First-principles data

Bi2Se3 in P21/m (at 300 K) was studied in r2SCAN+rVV10, where its lattice thermal conductivity equals 1.4 W/(m K), its isotopically pure lattice thermal conductivity equals 1.4 W/(m K), its lattice thermal conductivity in 100 nm grains equals 1.0 W/(m K), its lattice thermal diffusivity equals 1.1 mm²/s, its isochoric heat capacity equals 1.32 MJ/(m³ K) and its heat capacity weighted anharmonic linewidth percent of frequency equals 4.3. Measurements on Bi2Se3 (R-3m) find a thermal conductivity of 0.024 W/(cm K) (298 K, lattice part).
Ca3Al3SbSi2O14 in P321, no. 150 (at a temperature of 600 K) was studied in DFT-r2SCAN, where its lattice thermal conductivity equals 1.5 W/(m K), its isotopically pure lattice thermal conductivity equals 1.6 W/(m K), its lattice thermal conductivity in 100 nm grains equals 1.5 W/(m K), its lattice thermal diffusivity equals 0.50 mm²/s, its isochoric heat capacity equals 3.08 MJ/(m³ K) and its heat capacity weighted anharmonic linewidth percent of frequency equals 7.9.
strontium metasilicate in Pna2_1, no. 33 (at a temperature of 300 K) was studied in DFT-r2SCAN, where its lattice thermal conductivity (a) equals 4.4 W/(m K), its lattice thermal conductivity (b) equals 2.3 W/(m K) and its lattice thermal conductivity (c) equals 4.7 W/(m K).
Ag2InGaO4 in P-3m1 (at 300 K) was studied in DFT-r2SCAN, where its lattice thermal conductivity (a) equals 11 W/(m K), its lattice thermal conductivity (b) equals 11 W/(m K) and its lattice thermal conductivity (c) equals 17 W/(m K).
BaZnCl4 in Pnna (at 300 K) was studied in r2SCAN+rVV10, where its lattice thermal conductivity equals 0.61 W/(m K), its isotopically pure lattice thermal conductivity equals 0.62 W/(m K), its lattice thermal conductivity in 100 nm grains equals 0.54 W/(m K), its lattice thermal diffusivity equals 0.43 mm²/s, its isochoric heat capacity equals 1.41 MJ/(m³ K) and its heat capacity weighted anharmonic linewidth percent of frequency equals 5.7.
Within r2SCAN+rVV10, potassium tetrabromoplatinate(II) in P4/mmm, no. 123 (at a temperature of 300 K) is found to have a lattice thermal conductivity of 0.66 W/(m K), an isotopically pure lattice thermal conductivity of 0.66 W/(m K), a lattice thermal conductivity in 100 nm grains of 0.56 W/(m K), a lattice thermal diffusivity of 0.53 mm²/s, an isochoric heat capacity of 1.24 MJ/(m³ K) and a heat capacity weighted anharmonic linewidth percent of frequency of 6.5.
LaInS3 in Pnma, no. 62 (at a temperature of 600 K) was studied in DFT-r2SCAN, where its lattice thermal conductivity (a) equals 0.89 W/(m K), its lattice thermal conductivity (b) equals 1.1 W/(m K) and its lattice thermal conductivity (c) equals 0.95 W/(m K).
4H-SiC in P63mc (at 300 K) was studied in DFT-r2SCAN, where its lattice thermal conductivity equals 400 W/(m K), its isotopically pure lattice thermal conductivity equals 450 W/(m K), its lattice thermal conductivity in 100 nm grains equals 91 W/(m K), its lattice thermal diffusivity equals 180 mm²/s, its isochoric heat capacity equals 2.14 MJ/(m³ K) and its heat capacity weighted anharmonic linewidth percent of frequency equals 0.13. As measured, SiC (P63mc) has a thermal conductivity of 4.9 W/(cm K) (4H, very high purity, lightly n-type).
Within r2SCAN+U, Mg2FeRuO6 in R3 (at 600 K) is found to have a lattice thermal conductivity (a) of 5.2 W/(m K), a lattice thermal conductivity (b) of 5.2 W/(m K) and a lattice thermal conductivity (c) of 5.2 W/(m K).
Ca(VO)2(PO4)2 in Fdd2, no. 43 (at a temperature of 300 K) was studied in r2SCAN+U, where its lattice thermal conductivity (a) equals 3.1 W/(m K), its lattice thermal conductivity (b) equals 3.1 W/(m K) and its lattice thermal conductivity (c) equals 4.6 W/(m K).
Ba2MnSe3 in Pnma, no. 62 (at a temperature of 300 K) was studied in r2SCAN+rVV10, where its lattice thermal conductivity (a) equals 1.6 W/(m K), its lattice thermal conductivity (b) equals 2.6 W/(m K) and its lattice thermal conductivity (c) equals 1.4 W/(m K).
K4Y3SbSe8 in R-3m, no. 166 (at a temperature of 600 K) was studied in r2SCAN+rVV10, where its lattice thermal conductivity equals 1.4 W/(m K), its isotopically pure lattice thermal conductivity equals 1.4 W/(m K), its lattice thermal conductivity in 100 nm grains equals 1.3 W/(m K), its lattice thermal diffusivity equals 0.99 mm²/s, its isochoric heat capacity equals 1.43 MJ/(m³ K) and its heat capacity weighted anharmonic linewidth percent of frequency equals 4.1.
KGdP4O12 in C2/c (at 300 K) was studied in DFT-r2SCAN, where its lattice thermal conductivity equals 1.2 W/(m K), its isotopically pure lattice thermal conductivity equals 1.2 W/(m K), its lattice thermal conductivity in 100 nm grains equals 1.1 W/(m K), its lattice thermal diffusivity equals 0.60 mm²/s, its isochoric heat capacity equals 2.02 MJ/(m³ K) and its heat capacity weighted anharmonic linewidth percent of frequency equals 4.3.
PdSO4 in P42/m (at 300 K) was studied in DFT-r2SCAN, where its lattice thermal conductivity (a) equals 14 W/(m K), its lattice thermal conductivity (b) equals 14 W/(m K) and its lattice thermal conductivity (c) equals 16 W/(m K).
Ba2AlTaO6 in Fm-3m (at 600 K) was studied in DFT-r2SCAN, where its lattice thermal conductivity equals 4.2 W/(m K), its isotopically pure lattice thermal conductivity equals 4.2 W/(m K), its lattice thermal conductivity in 100 nm grains equals 3.3 W/(m K), its lattice thermal diffusivity equals 1.4 mm²/s, its isochoric heat capacity equals 3.06 MJ/(m³ K) and its heat capacity weighted anharmonic linewidth percent of frequency equals 4.2.
AgGeO(AsO4) in C2/c, no. 15 (at a temperature of 600 K) was studied in DFT-r2SCAN, where its lattice thermal conductivity (a) equals 2.0 W/(m K), its lattice thermal conductivity (b) equals 1.8 W/(m K) and its lattice thermal conductivity (c) equals 2.1 W/(m K).
InCrSe3 in Pnma, no. 62 (at a temperature of 600 K) was studied in r2SCAN+rVV10, where its lattice thermal conductivity equals 2.8 W/(m K), its isotopically pure lattice thermal conductivity equals 2.8 W/(m K), its lattice thermal conductivity in 100 nm grains equals 1.9 W/(m K), its lattice thermal diffusivity equals 1.8 mm²/s, its isochoric heat capacity equals 1.57 MJ/(m³ K) and its heat capacity weighted anharmonic linewidth percent of frequency equals 2.6.
Within r2SCAN+rVV10, KCeSiS4 in P21 (at 600 K) is found to have a lattice thermal conductivity (a) of 0.58 W/(m K), a lattice thermal conductivity (b) of 0.64 W/(m K) and a lattice thermal conductivity (c) of 0.41 W/(m K).
Ca2HfTiO6 in P2_1/c, no. 14 (at a temperature of 600 K) was studied in DFT-r2SCAN, where its lattice thermal conductivity equals 2.4 W/(m K), its isotopically pure lattice thermal conductivity equals 2.4 W/(m K), its lattice thermal conductivity in 100 nm grains equals 2.2 W/(m K), its lattice thermal diffusivity equals 0.74 mm²/s, its isochoric heat capacity equals 3.25 MJ/(m³ K) and its heat capacity weighted anharmonic linewidth percent of frequency equals 6.2.
Ba2Lu2O5 in Ima2, no. 46 (at a temperature of 600 K) was studied in DFT-r2SCAN, where its lattice thermal conductivity equals 1.5 W/(m K), its isotopically pure lattice thermal conductivity equals 1.5 W/(m K), its lattice thermal conductivity in 100 nm grains equals 1.2 W/(m K), its lattice thermal diffusivity equals 0.66 mm²/s, its isochoric heat capacity equals 2.23 MJ/(m³ K) and its heat capacity weighted anharmonic linewidth percent of frequency equals 7.8.
Within DFT-r2SCAN, Mg2ZnSeS2 in Cmc2_1, no. 36 (at a temperature of 600 K) is found to have a lattice thermal conductivity of 5.3 W/(m K), an isotopically pure lattice thermal conductivity of 5.3 W/(m K), a lattice thermal conductivity in 100 nm grains of 3.2 W/(m K), a lattice thermal diffusivity of 3.0 mm²/s, an isochoric heat capacity of 1.77 MJ/(m³ K) and a heat capacity weighted anharmonic linewidth percent of frequency of 2.5.
Tb3ONSe2 in C2/m, no. 12 (at a temperature of 300 K) was studied in DFT-r2SCAN, where its lattice thermal conductivity (a) equals 3.5 W/(m K), its lattice thermal conductivity (b) equals 6.6 W/(m K) and its lattice thermal conductivity (c) equals 3.1 W/(m K).
strontium fluoroberyllate in P2_1/c, no. 14 (at a temperature of 300 K) was studied in DFT-r2SCAN, where its lattice thermal conductivity equals 1.2 W/(m K), its isotopically pure lattice thermal conductivity equals 1.2 W/(m K), its lattice thermal conductivity in 100 nm grains equals 1.2 W/(m K), its lattice thermal diffusivity equals 0.48 mm²/s, its isochoric heat capacity equals 2.61 MJ/(m³ K) and its heat capacity weighted anharmonic linewidth percent of frequency equals 5.8.
RbDyS2 in R-3m, no. 166 (at a temperature of 300 K) was studied in r2SCAN+rVV10, where its lattice thermal conductivity (a) equals 5.5 W/(m K), its lattice thermal conductivity (b) equals 5.5 W/(m K) and its lattice thermal conductivity (c) equals 3.0 W/(m K).
Within r2SCAN+rVV10, PtSnSe4 in C2/m, no. 12 (at a temperature of 300 K) is found to have a lattice thermal conductivity (a) of 2.6 W/(m K), a lattice thermal conductivity (b) of 25 W/(m K) and a lattice thermal conductivity (c) of 22 W/(m K).
Within r2SCAN+U, TiVO3 in R3c (at 300 K) is found to have a lattice thermal conductivity of 15 W/(m K), an isotopically pure lattice thermal conductivity of 15 W/(m K), a lattice thermal conductivity in 100 nm grains of 9.6 W/(m K), a lattice thermal diffusivity of 4.9 mm²/s, an isochoric heat capacity of 3.03 MJ/(m³ K) and a heat capacity weighted anharmonic linewidth percent of frequency of 1.3.
Within DFT-r2SCAN, wurtzite beryllium oxide (at a temperature of 300 K) is found to have a lattice thermal conductivity of 380 W/(m K), an isotopically pure lattice thermal conductivity of 390 W/(m K), a lattice thermal conductivity in 100 nm grains of 160 W/(m K), a lattice thermal diffusivity of 120 mm²/s, an isochoric heat capacity of 3.06 MJ/(m³ K) and a heat capacity weighted anharmonic linewidth percent of frequency of 0.18. In the lab, it shows a thermal conductivity of 370 W/(m K) (300 K).
Within DFT-r2SCAN, BaTaSbO6 in P-31c, no. 163 (at a temperature of 300 K) is found to have a lattice thermal conductivity (a) of 5.5 W/(m K), a lattice thermal conductivity (b) of 5.5 W/(m K) and a lattice thermal conductivity (c) of 2.4 W/(m K).
Within DFT-r2SCAN, EuCdB5O10 in P2_1/c, no. 14 (at a temperature of 600 K) is found to have a lattice thermal conductivity (a) of 2.0 W/(m K), a lattice thermal conductivity (b) of 1.9 W/(m K) and a lattice thermal conductivity (c) of 1.6 W/(m K).
Within DFT-r2SCAN, Mg2MoO4(SeO3) in P2_1, no. 4 (at a temperature of 600 K) is found to have a lattice thermal conductivity (a) of 1.4 W/(m K), a lattice thermal conductivity (b) of 1.2 W/(m K) and a lattice thermal conductivity (c) of 1.3 W/(m K).
Fe-langasite Ba3Fe3NbSi2O14 (at a temperature of 600 K) was studied in r2SCAN+U, where its lattice thermal conductivity equals 1.4 W/(m K), its isotopically pure lattice thermal conductivity equals 1.4 W/(m K), its lattice thermal conductivity in 100 nm grains equals 1.3 W/(m K), its lattice thermal diffusivity equals 0.53 mm²/s, its isochoric heat capacity equals 2.60 MJ/(m³ K) and its heat capacity weighted anharmonic linewidth percent of frequency equals 6.9.
Within DFT-r2SCAN, BaGa(BO3)F2 in P6_3/m, no. 176 (at a temperature of 600 K) is found to have a lattice thermal conductivity (a) of 1.4 W/(m K), a lattice thermal conductivity (b) of 1.4 W/(m K) and a lattice thermal conductivity (c) of 1.3 W/(m K).